First-principles data

## AuPbBi (F$\bar{4}$3m)
MS0 results
volume: 28 Å³/atom

## Pd$_2$Sc$_2$O$_7$ (Fd$\bar{3}$m)
r²SCAN results
volume: 11 Å³/atom

## NiAsS (P2$_1$3)
r²SCAN results
volume: 15 Å³/atom
lab value: volume 15.34 Å³/atom (diffraction)

## Zr6Co5Ni (Immm)
r²SCAN results
volume: 17 Å³/atom

## Ta$_2$PdSb$_3$ (P$\bar{4}$m2)
AM05 results
volume: 20 Å³/atom

## NaPuSeS (R3m)
r²SCAN results
volume: 25 Å³/atom

## ordered Na$_{0.5}$Li$_{0.5}$TlF$_4$ (P2/m)
r²SCAN results
volume: 12 Å³/atom

## SrYMgZr$_2$N$_5$ (R3m)
r²SCAN results
volume: 13 Å³/atom

## Y$_3$Au$_2$In (P4/mmm)
SOGGA results
volume: 23 Å³/atom

## Sb$_4$AsPTeS$_3$ (Cm)
rev-vdW-DF2 results
volume: 25 Å³/atom

## C$_2$H$_6$Cl$_2$SO (P2$_1$)
rVV10 results
volume: 13 Å³/atom

## YSc$_2$Sb$_3$ (I4/mmm)
r²SCAN results
volume: 27 Å³/atom

## LaO$_2$ (P$\bar{1}$)
r²SCAN results
volume: 16 Å³/atom

## ordered AlP$_{0.25}$As$_{0.75}$ (Amm2)
r²SCAN results
volume: 22 Å³/atom

## La$_4$CoMn$_3$O$_{12}$ (P$\bar{1}$)
r2SCAN+U results
volume: 12 Å³/atom

## InGaTeSe (P3m1)
r2SCAN+rVV10 results
volume: 30 Å³/atom

## ordered Cs$_{0.6}$Rb$_{0.4}$Au (R$\bar{3}$m)
r²SCAN results
volume: 46 Å³/atom

## ε-TiO, +3% equibiaxial strain in (0001)
HSE06 results
volume: 11 Å³/atom
lab value: unstrained TiO (Fm-3m): volume 9.89 Å³/atom (diffraction)

## AlBNP (Pmc21)
PET-OMat-S+D3(BJ) (machine-learned potential) results
volume: 11 Å³/atom

## TiNbCN (P4/mmm)
LDA results
volume: 10 Å³/atom

## Ta$_2$CSi (Pmc2$_1$)
vdW-DF3-opt2 results
volume: 14 Å³/atom

## KZnP (P6$_3$/mmc)
r²SCAN results
volume: 24 Å³/atom
lab value: volume 24.48 Å³/atom (diffraction)

## MgYbGa$_4$ (P$\bar{6}$m2)
r²SCAN results
volume: 19 Å³/atom

## Ba$_2$Cu$_{12}$Zn$_5$ (R$\bar{3}$m)
r²SCAN results
volume: 15 Å³/atom